[HSE06 hybrid DFT] InCuSr₂O₃Se in P4/nmm, No. 129: volume = 16.9 Å³ per atom
[r2SCAN+D3(BJ)-ATM] chalcopyrite magnesium germanium phosphide, -1% equibiaxial strain in (100): volume = 21.6 Å³ per atom
[r2SCAN meta-GGA] BiHgP in R3m, No. 160 (remark: doubtful: it relaxed to a cell whose proportions differ from the given one's by over 8%): volume = 30.4 Å³ per atom
[PET-MAD-S 1.6 (machine-learned potential)] InAlGa₆SrBa in Imm2, No. 44: volume = 22.9 Å³ per atom
[r2SCAN meta-GGA] Cu3MgO4 in Pmm2: volume = 10.0 Å³ per atom
[PET-OMAD-S (machine-learned potential)] Ga₄ScHfLa₂ in P4/mmm, No. 123: volume = 21.3 Å³ per atom
[SevenNet-l3i5 (machine-learned potential)] Sc₃MgSe in Cmcm, No. 63 (remark: doubtful: it relaxed to a cell whose proportions differ from the given one's by over 8%): volume = 22.9 Å³ per atom
[HSE06 hybrid DFT] InY₄S₃ in I4/mmm, No. 139: volume = 23.3 Å³ per atom
[r2SCAN+rVV10] InPb₂TlCl₈ in P2/m, No. 10: volume = 30.4 Å³ per atom
[PET-MAD-S 1.6 (machine-learned potential)] Al₅Ti₃ in Pmm2, No. 25: volume = 16.3 Å³ per atom
[r2SCAN meta-GGA] PdThLiGe₂ in I-4m2, No. 119: volume = 18.6 Å³ per atom
[PET-OMAD-S (machine-learned potential)] Li2Al2SeS3 in Amm2, P1 order with 50% unlike pairs: volume = 20.3 Å³ per atom
[r2SCAN meta-GGA] PdRuYGe₂ in I-4m2, No. 119: volume = 17.7 Å³ per atom
[PET-OMat-S (machine-learned potential)] AuSn in Pm-3m, No. 221: volume = 22.5 Å³ per atom [lab value: AuSn (P63/mmc): volume = 22.35 Å³/atom (diffraction)]
[DFT (PBEsol)] InSbTe2 in C2/m: volume = 36.3 Å³ per atom
[r2SCAN meta-GGA] Th5Pb3 in P63/mcm: volume = 32.2 Å³ per atom